TiNbC2 (P-3m1) | DFT-PBEsol | V/N 11.1 Å³/atom
Sc2Zr5O13 (Cm) | DFT-PBE | V/N 14.4 Å³/atom
Mg2Al2Se3S2 (P-3m1) | r2SCAN+rVV10 | V/N 21.9 Å³/atom
Ge2STe (P4/mmm), at 1.5 GPa | SevenNet-l3i5 (machine-learned potential) | V/N 23.3 Å³/atom
YRu2Ge2 (I4/mmm) | DFT-r2SCAN | V/N 17.7 Å³/atom [expt.: volume = 17.56 Å³/atom (diffraction)]
KIn3S4 (Cm) | r2SCAN+rVV10 | V/N 27.8 Å³/atom
bismuth orthoborate (P2_13) | DFT-HSE06 | V/N 24.7 Å³/atom [expt.: BiBO3 (P21/c): volume = 13.07 Å³/atom (diffraction)]
Ti8Mo (P-62m) | DFT-r2SCAN | V/N 16.8 Å³/atom
PrRh3Si2 (Imma) | r2SCAN+rVV10 | V/N 16.1 Å³/atom
SrBiI (Imm2) | r2SCAN+rVV10 | V/N 35.4 Å³/atom
In4As3Sb (P-43m) | GFN1-xTB (tight binding) | V/N 29.7 Å³/atom
Sc3N2H2 (R-3m) | DFT-PBE | V/N 10.3 Å³/atom
3C-carborundum, at 10 GPa | DFT-PBE | V/N 10.0 Å³/atom [expt.: SiC (F-43m) at ambient pressure: volume = 10.35 Å³/atom (diffraction)]
LaAlGe (I41md) | DFT-PBE | V/N 23.7 Å³/atom [expt.: volume = 23.23 Å³/atom (diffraction)]
chalcopyrite lithium indium ditelluride | DFT (LDA) | V/N 31.1 Å³/atom
TcAs (Pnma) | DFT-r2SCAN | V/N 15.3 Å³/atom
CuAuI2 (Pccm) | optB86b-vdW | V/N 29.3 Å³/atom
Si4C2SnGe (Pm), 1 + 1 superlattice | GFN1-xTB (tight binding) | V/N 17.3 Å³/atom
NaAgF4 (I4/mcm) | DFT-r2SCAN | V/N 13.2 Å³/atom [expt.: volume = 13.50 Å³/atom (diffraction)]
ZrTiS6 (P2_1/m) | r2SCAN+rVV10 | V/N 19.8 Å³/atom
SmMnCoSiC (Cmc2_1) | DFT-r2SCAN | V/N 14.1 Å³/atom
Cs2NiAs2 (Cmcm) | r2SCAN+rVV10 | V/N 32.0 Å³/atom
InSb2S4Cl (P21/m) | r2SCAN+rVV10 | V/N 24.8 Å³/atom [expt.: InSb2S4Cl (C2/m): volume = 24.32 Å³/atom (293 K, diffraction)]
copper(II) sulphide (F-43m) | DFT-r2SCAN | V/N 17.2 Å³/atom [expt.: CuS (P63/mmc): volume = 17.04 Å³/atom (diffraction)]